We ran DFT-PBEsol on PbZnCu2S4 [#121] (remark: doubtful) and found that its average lattice thermal conductivity at 300 K is 7.919 W/(m·K), its basal-plane (⊥ c) lattice thermal conductivity at T = 300 K is 8.702 W/(m·K) and its isotopically pure lattice thermal conductivity κ_pure at 300 K, averaged over x, y and z is 8.015 W/(m·K).

When B2NP [#26] ((001) in-plane biaxial strain of +2.4%) is calculated with PET-OMat-S (machine-learned potential), the average lattice thermal conductivity at 300 K is 47.06 W/(m·K) and the isotopically pure lattice thermal conductivity κ_pure at 300 K, averaged over x, y and z is 48.97 W/(m·K).

When ZnBeSeTe [#156] (pressurized to 0.5 GPa) is calculated with DFT-PBEsol, the average lattice thermal conductivity at 300 K is 21.59 W/(m·K), the basal-plane (⊥ c) lattice thermal conductivity at T = 300 K is 23.28 W/(m·K), the κL,c(300 K) is 18.19 W/(m·K) and the isotopically pure lattice thermal conductivity κ_pure at 300 K, averaged over x, y and z is 23.77 W/(m·K).

In the lab, Bi2Se2Te (R-3m) shows a thermal conductivity of 1.45 W/(m K) (total, n-type) and a thermal conductivity of 1.45 W/(m K) (n-type, conductivity 8.3e4 S/m). We ran PET-OMat-S+D3(BJ) (machine-learned potential) on Bi2Se2Te [#160] and found that its average lattice thermal conductivity at 300 K is 1.875 W/(m·K), its basal-plane (⊥ c) lattice thermal conductivity at T = 300 K is 2.303 W/(m·K), its κL,c(300 K) is 1.021 W/(m·K) and its isotopically pure lattice thermal conductivity κ_pure at 300 K, averaged over x, y and z is 1.884 W/(m·K).

When β-SrCN2 is calculated with PET-OMat-S (machine-learned potential), the average lattice thermal conductivity at 300 K is 7.122 W/(m·K), the basal-plane (⊥ c) lattice thermal conductivity at T = 300 K is 7.027 W/(m·K), the κL,c(300 K) is 7.313 W/(m·K) and the isotopically pure lattice thermal conductivity κ_pure at 300 K, averaged over x, y and z is 7.146 W/(m·K).

We ran PET-OMat-S (machine-learned potential) on B3As2Sb [I-4m2] (at 10 GPa) and found that its average lattice thermal conductivity at 300 K is 303.5 W/(m·K), its basal-plane (⊥ c) lattice thermal conductivity at T = 300 K is 364.2 W/(m·K) and its isotopically pure lattice thermal conductivity κ_pure at 300 K, averaged over x, y and z is 350.8 W/(m·K).

When unstrained MgKF3 (Pm-3m) is measured, the thermal conductivity is 10 W/(m K) (295 K). We ran PET-MAD-S 1.6 (machine-learned potential) on perovskite MgKF3 [#221] (sheared by +2.25% between the [001] and [110] axes) and found that its average lattice thermal conductivity at 300 K is 7.787 W/(m·K) and its isotopically pure lattice thermal conductivity κ_pure at 300 K, averaged over x, y and z is 7.861 W/(m·K).

We ran PET-MAD-S 1.6 (machine-learned potential) on La2BaO4 [#63] and found that its average lattice thermal conductivity at 300 K is 3.684 W/(m·K) and its isotopically pure lattice thermal conductivity κ_pure at 300 K, averaged over x, y and z is 3.689 W/(m·K).